Crystal, Space group, System, Functional, Remark, Theoretical band gap [eV], experiment
Ba4(HF2)(PF6)3F4, #2, -, r2SCAN meta-GGA, -, 7.3, -
CdAsP, #24, -, an optimally tuned hybrid with spin-orbit coupling, -, 1.2, -
LiCuMnO4, Imma, -, r2SCAN+U, -, 0.5, -
TiAl7, Fm-3m, "+2% biaxial strain in the (001) plane, other dimensions held", r2SCAN meta-GGA, -, 0.0, -
intermetallic Cr2Ni, #69, at the lattice parameters of Nb2Ni, DFT-LDA, -, 0.0, -
Zr2Pd2InP, I-42d, +2.25% biaxial strain in the (100) plane, HSE06 hybrid DFT, -, 0.5, -
intermetallic TaWPt6, #187, -, HISS+SOC, -, 0.0, -
MgGeB2O6, C2/c, -, HSE06 hybrid DFT, -, 5.7, -
ordered Sr0.5Ca0.5S, #123, "(001)-plane biaxial strain: +3%, cell clamped out of plane", HSE06 hybrid DFT, -, 3.5, -
LiCrBr4 (lithium chromium bromide), #10, -, HSE06 hybrid DFT, -, 2.3, -
rock-salt calcium oxide, #225, "(110)-plane biaxial strain: +2%, cell clamped out of plane", HSE06 hybrid DFT, -, 5.2, "unstrained CaO (Fm-3m): band gap 6.9 eV (direct, from optical data)"
Pb5S2Br6, #12, -, HSE06 hybrid DFT, -, 2.4, -
barium hexafluorostannate, #225, "biaxial ε∥ = -1.6%, (111) plane", evGW@r2SCAN, -, 11.8, -
AgPdAsO6, P-31c, -, HSE06 hybrid DFT, -, 1.1, -
Ruddlesden-Popper barium orthostannate, -, -, GGA-PBEsol, -, 2.8, -
Ca2InSbAs, P21/m, -, HSE06 hybrid DFT, -, 0.0, -
BaCeN2, P63/mmc, "(11-20) surface, 5.5 Å film", HISS, -, 1.2, -
Tl2US4 (thallium uranium sulfide), #55, -, r2SCAN+rVV10, -, 0.7, -
skutterudite Co2Ge3S3, -, -, HSE06 hybrid DFT, -, 1.2, -
Ba2ZrS4 (barium zirconium sulfide), #139, -, PBE0, -, 2.0, -
ZrSn2PtS8, P3m1, +2% uniaxial strain along [1-100], HSE06 hybrid DFT, -, 1.3, -
intermetallic Ti4IrZn3, #123, -, r2SCAN meta-GGA, -, 0.0, -
Rb2WO2F4, #2, -, HSE06 hybrid DFT, -, 5.8, -
InBPSb, #160, -, optB86b-vdW, -, 0.0, -
ordered Na2S0.5Se0.5, #166, -, RS-DDH, -, 3.9, -
D-type erbium(III) sulfide, -, -, HSE06 hybrid DFT, 4f levels left out, 2.3, "band gap 2.58 eV (monoclinic, single crystal)"
La2CuSbS5, Cmc21, -, HSE06 hybrid DFT, -, 1.1, La2CuSbS5 (Ima2): band gap 2.06 eV
BaY2GeN4, Cmcm, -, HSE06 hybrid DFT, -, 1.9, -
MnF3, P321, -, HSE06 hybrid DFT, -, 2.6, -
chalcopyrite lithium indium telluride, #122, -, DFT-LDA, -, 1.3, "band gap 1.5 eV (tetragonal, direct)"
AgMg2InSe4, I-42m, -, GW (G0W0@r2SCAN), -, 2.6, -
BaMg2Sb2O8, #148, -, DD-RSH-CAM+SOC, -, 5.9, -